CoFeMnGe (F-43m, Z = 4, 300 K, powder X-ray diffraction) | measured | unit cell volume 191.4 Å³, or 11.96 Å³ per atom
SrCl2O8 (Pbca, 88 atoms per cell, 298 K, diffraction) | measured | unit cell volume 1302 Å³, or 14.79 Å³ per atom
Cu4P2O9 (Pnma, Z = 4, single crystal, 293 K, single-crystal X-ray diffraction) | measured | unit cell volume 678.7 Å³, or 11.31 Å³ per atom
Ce10Ga5Br4 (I4/mcm, 76 atoms per cell, 293 K, diffraction) | measured | unit cell volume 2105 Å³, or 27.69 Å³ per atom
RbFeF3 (Pm-3m, Z = 1) | measured | unit cell volume 72.72 Å³, or 14.54 Å³ per atom
SmI3 (BiI3 type, R-3, hexagonal axes, Z = 6, X-ray powder diffraction) | measured | unit cell volume 1042 Å³, or 43.40 Å³ per atom
Cs2ZrCu3F12 (R-3m, hexagonal axes, 54 atoms per cell, 295 K) | measured | unit cell volume 909.9 Å³, or 16.85 Å³ per atom
Bi2PbS4 (Pnma, Z = 4, diffraction) | measured | unit cell volume 695.9 Å³, or 24.86 Å³ per atom
ZrSiTe (tetragonal, P4/nmm, 6 atoms per cell, single crystal) | measured | unit cell volume 129.3 Å³, or 21.55 Å³ per atom
LiCaAlF6 (P-31c, 18 atoms per cell, diffraction) | measured | unit cell volume 208.3 Å³, or 11.57 Å³ per atom
Ni2TiIn (Cu2MnAl type, Fm-3m, 16 atoms per cell) | measured | unit cell volume 226.9 Å³, or 14.18 Å³ per atom
Ce2NCl3 (Ibam, Z = 4) | measured | unit cell volume 575.4 Å³, or 23.98 Å³ per atom
KH (NaCl type, Fm-3m, 8 atoms per cell) | measured | unit cell volume 185.6 Å³, or 23.20 Å³ per atom
FeS2 (Pnnm, 6 atoms per cell, diffraction) | measured | unit cell volume 81.2 Å³, or 13.53 Å³ per atom
Sb8Te9 (R-3m, hexagonal axes, Z = 3, 293 K, diffraction) | measured | unit cell volume 1624 Å³, or 31.85 Å³ per atom
K3Zr4Ag2F23 (P21/c, 64 atoms per cell, diffraction) | measured | unit cell volume 887.3 Å³, or 13.86 Å³ per atom
NdP3O9 (C2221, Z = 4, diffraction) | measured | unit cell volume 694.4 Å³, or 13.35 Å³ per atom
Fe3O4 (Fd-3m, Z = 8, powder, X-ray diffraction) | measured | unit cell volume 591.6 Å³, or 10.57 Å³ per atom
SrMoO4 (I41/a, 24 atoms per cell, diffraction) | measured | unit cell volume 350.1 Å³, or 14.59 Å³ per atom
RuS2 (Pa-3, Z = 4, diffraction) | measured | unit cell volume 176.6 Å³, or 14.72 Å³ per atom
Ta4AlC3 (β, P63/mmc, Z = 2) | measured | unit cell volume 196 Å³, or 12.25 Å³ per atom
Ni21SnB20 (Pm-3m, 42 atoms per cell, 100 K, diffraction) | measured | unit cell volume 369.5 Å³, or 8.80 Å³ per atom
Na3NdB2O6 (P21/c, Z = 4, diffraction) | measured | unit cell volume 597.2 Å³, or 12.44 Å³ per atom
HgBa2Ca2Cu3O8 (P4/mmm, 16 atoms per cell, oxygen content 8+δ) | measured | unit cell volume 234 Å³, or 14.62 Å³ per atom